Calculated properties

crystal  symmetry  case  measured  functional  volume per atom [Å³ per atom]
CdCl2-type CdBr2  -  +3% uniaxial strain along [11-20]  -  PET-OMat-S+D3(BJ) (machine-learned potential)  29.6
CrB-type TaB  -  -  volume = 11.21 Å³/atom (diffraction)  BLYP  11.7
SrGa6  Cmmm, #65  -  -  DFT-r2SCAN  20.6
NaBa2H2I3  I4/mmm, #139  -  -  DFT-r2SCAN  31.6
BaYb3Si5  Cmcm, #63  -  -  r²SCAN+rVV10  22.3
rock salt HfC  -  -  -  PET-OMAD-S (machine-learned potential)  12.2
ordered W0.5Mo2.5Pt  P-4m2, #115  -  -  DFT-r2SCAN  15.5
AgBiTe2  R-3m, #166  -  AgBiTe2 (P-3m1): volume = 29.89 Å³/atom (diffraction)  PET-OMat-S (machine-learned potential)  29.9
PbSO4  Pmn21  -  -  r²SCAN+rVV10  14.3
Be(BF4)2  Cc, #9  -  -  DFT-r2SCAN  12.4
Sr3LaSb3  R3c, #161  -  -  DFT-r2SCAN  35.2
Rb2TlInBr6  Fm-3m, #225  -  -  r²SCAN+rVV10  37.6
Rh2O3(II)-type Al2O3  -  -  Al2O3 (R-3c): volume = 8.50 Å³/atom (diffraction)  DFT-r2SCAN  8.3
KIrSe2  R-3m  -  -  DFT-r2SCAN  22.9
CsAg3O2  P-3m1, #164  -  -  DFT-r2SCAN  25.3
NaLiEu2F6  R-3, #148  -  -  r²SCAN+rVV10  12.6